Crystal, Space group, Case, Theory, Remark, Result, expt.
YScBi2O8, P2, -, PBEsol, doubtful, reciprocal of the direction-averaged inverse hole effective mass 2.649 m_0, -
GaSb2ScTe6, "R3m, rhombohedral", -, r²SCAN+rVV10, -, lowest zone-center optical phonon frequency (negative if imaginary) -42.84 1/cm, -
Fe3IrP2, "Pmc21, orthorhombic", -, r2SCAN, "metallic, and in good metals electrons carry most of the heat", B/G ratio 2.32; longitudinal sound velocity vL 5.87 km/s; vt 3.07 km/s; mean sound speed 3.44 km/s; θD 453 K; minimum phonon thermal conductivity 1.3 W/(m K), -
amorphous Si28.9Sc7.7O51.3N12, -, -, a learned potential, -, ρ 2.659 g/cm3; atomic number density 74.538 atoms/nm³; average coordination number of the cations 4.279, -
Co2FeAl(110)/LaRu2(110) interface, -, -, r²SCAN+rVV10, -, work of separation W_sep 3.79 J/m^2; closest atomic contact across the interface 2.39 Å; contact potential difference 1.15 eV, -
Cu2O4W, "P-1, triclinic", -, r²SCAN+SOC, "The undoped crystal's own electrons and holes change the coefficient by 10 μV/K or more up to 10¹⁹ per cm³ at 900 K, and the second set's often at heavier doping and lower temperature too. Those values, of which some even have their sign reversed, hang on the gap, and on giving electrons and holes the same relaxation time. r2SCAN usually makes a gap too narrow. HSE06 gives these bands a gap of 2.29 eV; The holes are so heavy that they may hop rather than move in bands, which the calculation assumes", "intrinsic electrical conductivity in the most conductive direction divided by the relaxation time at 600 K 7e-05 ×10¹⁸ per Ω m s; intrinsic electrical conductivity in the most conductive direction divided by the relaxation time at 900 K 0.0059 ×10¹⁸ per Ω m s; relaxation-time-normalized conductivity at 600 K (undoped, second-highest principal value) 4.6e-05 ×10¹⁸ per Ω m s; relaxation-time-normalized conductivity at 900 K (undoped, second-highest principal value) 0.0030 ×10¹⁸ per Ω m s; smallest principal value of intrinsic σ/τ at 600 K 2.7e-05 ×10¹⁸ per Ω m s; smallest principal value of intrinsic σ/τ at 900 K 0.0019 ×10¹⁸ per Ω m s", -
O4SnSr2, "P42/ncm, tetragonal", at 300 K, r2SCAN, -, κph 2.4 W/(m K); kL (no isotope scattering) 2.4 W/(m K); lattice thermal conductivity at a grain size of 100 nm 2.1 W/(m K); lattice thermal diffusivity (D_lat) 1.0 mm²/s; CV/V 2.32 MJ/(m³ K); mode-heat-capacity-weighted average anharmonic linewidth as a percentage of frequency 4.3, -
stannite-type Cu2GeS4Zn, -, -, r2SCAN, -, a 5.279 Å; lattice constant c 10.62 Å; mass density 4.412 g/cm3; average nearest-neighbor distance ⟨dNN⟩ 2.273 Å; minimum first-shell distance around Ge 2.255 Å; longest Ge–neighbour distance in the first coordination sphere 2.255 Å, "a = 5.34 Å, density 4.354 g/cm³ (stannite, 300 K, X-ray)"
P2S7SmTl2, "C2/c, monoclinic", -, r²SCAN+rVV10, -, electron DOS effective mass 1.9 m_0; effective conduction band density of states (300 K) 6.4e+19 per cm³; energy of the next conduction band above the lowest one 0.00 eV; effective hole mass 1.4 m_0; effective hole mass for density of states calculations 2.5 m_0; effective density of states for holes at T = 300 K 9.8e+19 per cm³, -
Li3CmS3, R-3, -, r2SCAN, -, computed Eg 3.15 eV, -
H2Ra2Te, "I4/mmm, tetragonal", -, PET-MAD-S 1.6 (machine-learned potential), -, formation energy -1.06 eV atom⁻¹, -
CuH3Na2, "Cmce, orthorhombic", "sodium vacancy (V_Na), site 8f at 0 0.05 0.15, in equilibrium with the phases into which the crystal would decompose", r²SCAN with HSE06 band edges, further charges may be stable, formation energy at the VBM for charge state -1 2.38 eV, -
NiCu3Zn4, P4/mmm, -, r2SCAN, -, electronic density of states at the Fermi level N(EF) 0.30 per eV per atom, -
Ge2TiY2, "P4/mbm, tetragonal", -, r2SCAN, -, ⟨V_Bader⟩(Y) 16.7 Å3; ⟨V_Bader⟩(Ti) 19.7 Å3; ⟨V_Bader⟩(Ge) 28.2 Å3, -
Cd2O7Sb2, "Imma, orthorhombic", -, r2SCAN, -, occupation n_4d per Cd atom 9.9; occupied Cd 4d band center relative to the valence band maximum -6.34 eV; occupation n_5s per Sb atom 0.6; occupied Sb 5s band center relative to the valence band maximum -8.42 eV; occupation n_5p per Sb atom 1.1; occupied Sb 5p band center relative to the valence band maximum -4.97 eV, -
Cu2InSc8, "C2/m, monoclinic", -, r2SCAN, -, C46 -4.6 GPa, -
Al2Pd3Zn2, "R-3m, rhombohedral", -, r2SCAN, -, formation energy -0.65 eV atom⁻¹, -
F6Mg2Mn, "P42/mnm, tetragonal", -, r²SCAN+U, the magnetic order is undecided, maximum local moment m_max 4.25 μB; saturation magnetic polarisation Js 0.56 T; energy by which FM order is favored over the best competing order 0.0 meV per magnetic atom, -
Ce3GeK3S8, "R-3m, rhombohedral", -, r²SCAN+rVV10, -, spin polarization of the current 99 %, -
Ba4MgN6Si2, "Fddd, orthorhombic", "substitutional lanthanum impurity at the barium site (La_Ba), site 16g at 0.12 0.12 0.29", DD-RSH-CAM, further charges may be stable, transition level ε(+/0) measured from the VBM 3.03 eV; transition level ε(+/0) measured down from the CBM 0.02 eV, -
Mg3Pt, "P63/mmc, hexagonal", -, r2SCAN, -, formation energy -0.60 eV atom⁻¹, "Mg3Pt (P63cm): formation enthalpy -215.6 kJ/mol (powder, 298 K, solution calorimetry)"
FeNiPd4, Cmmm, -, r²SCAN+SOC, -, orbital moment μL of Ni for spins parallel to the c axis 0.057 μB; orbital moment of Ni for a-axis magnetisation 0.062 μB, -
orthorhombic LaO3Sc, "Pnma, orthorhombic", -, r2SCAN, -, ΔE_hull 0.0 meV atom⁻¹; cohesion energy 7.13 eV atom⁻¹; mass density 5.78 g/cm3, "density 5.786 g/cm³ (perovskite, from unit-cell volume)"
rock-salt SeYb, -, -, rVV10, -, elastic constant C33 139 GPa; elastic constant C44 28.0 GPa; elastic constant C66 28.0 GPa, -